{"compound": "TlIrCl6", "space_group": "C2", "method": "r2SCAN+rVV10", "energy above hull [meV/atom]": 0.0, "cohesive energy [eV/atom]": 3.13, "density [g/cm³]": 4.99, "formation energy with spin-orbit coupling [eV/atom]": -0.893}
{"compound": "MgAs₂S₄", "space_group": "#12", "method": "r2SCAN+rVV10", "energy above hull [meV/atom]": 53, "cohesive energy [eV/atom]": 3.45, "density [g/cm³]": 3.31}
{"compound": "mercury(II) cyanamide", "space_group": "#14", "method": "r2SCAN+rVV10", "energy above hull [meV/atom]": 439, "cohesive energy [eV/atom]": 4.10, "density [g/cm³]": 6.65, "formation energy with spin-orbit coupling [eV/atom]": 0.418, "experiment": "HgCN2 (phase not stated): formation enthalpy 276 kJ/mol, or 0.715 eV/atom (298 K)"}
{"compound": "C₂₈H₃₄Cl₄Cu₂N₄O₂", "space_group": "#1", "method": "r2SCAN+rVV10", "energy above hull [meV/atom]": 190, "cohesive energy [eV/atom]": 4.70, "density [g/cm³]": 1.71}
{"compound": "KTl₂BiI₆", "space_group": "#146", "method": "r2SCAN+rVV10", "energy above hull [meV/atom]": 53, "cohesive energy [eV/atom]": 2.48, "density [g/cm³]": 5.16, "formation energy with spin-orbit coupling [eV/atom]": -0.718}
{"compound": "C₅H₉Br₄FeN₂", "space_group": "#4", "method": "r2SCAN+rVV10", "energy above hull [meV/atom]": 167, "cohesive energy [eV/atom]": 4.10, "density [g/cm³]": 2.58}
{"compound": "manganese(II) hexacyanoruthenate(II)", "space_group": "#162", "method": "DFT-r2SCAN", "energy above hull [meV/atom]": 149, "cohesive energy [eV/atom]": 5.83, "density [g/cm³]": 2.88}
{"compound": "cryolite-type Na₃TiF₆", "method": "r2SCAN+U", "energy above hull [meV/atom]": 0.0, "density [g/cm³]": 3.04}
{"compound": "SrCuN", "space_group": "Pnma", "method": "DFT-r2SCAN", "energy above hull [meV/atom]": 0.0, "cohesive energy [eV/atom]": 4.04, "density [g/cm³]": 5.15}
{"compound": "Ba₂LaNbO₆", "space_group": "#201", "method": "DFT-r2SCAN", "energy above hull [meV/atom]": 12, "cohesive energy [eV/atom]": 6.43, "density [g/cm³]": 6.14}
{"compound": "ZnWO4", "space_group": "P2/c", "method": "DFT-r2SCAN", "energy above hull [meV/atom]": 0.0, "cohesive energy [eV/atom]": 5.61, "density [g/cm³]": 7.91, "formation energy with spin-orbit coupling [eV/atom]": -2.131, "experiment": "density 7.87 g/cm³, formation enthalpy -1231 kJ/mol (298 K, Kubaschewski's thermochemical tables)"}
{"compound": "Ce₂YTiN₅", "space_group": "#36", "method": "DFT-r2SCAN", "energy above hull [meV/atom]": 81, "cohesive energy [eV/atom]": 6.16, "density [g/cm³]": 6.19}
{"compound": "CsBiZn₂Br₈", "space_group": "#148", "method": "r2SCAN+rVV10", "energy above hull [meV/atom]": 27, "cohesive energy [eV/atom]": 2.67, "density [g/cm³]": 4.78, "formation energy with spin-orbit coupling [eV/atom]": -1.091}
{"compound": "BiCu₂RuO₆", "space_group": "#15", "method": "r2SCAN+U", "energy above hull [meV/atom]": 127, "density [g/cm³]": 6.90, "formation energy with spin-orbit coupling [eV/atom]": -0.934}
{"compound": "C₁₅H₇BBr₄F₂N₂", "space_group": "#15", "method": "r2SCAN+rVV10", "energy above hull [meV/atom]": 290, "cohesive energy [eV/atom]": 5.23, "density [g/cm³]": 2.40}
{"compound": "Cs₈Bi₂Te", "space_group": "#71", "method": "r2SCAN+rVV10", "energy above hull [meV/atom]": 5, "cohesive energy [eV/atom]": 1.99, "density [g/cm³]": 4.73, "formation energy with spin-orbit coupling [eV/atom]": -0.723}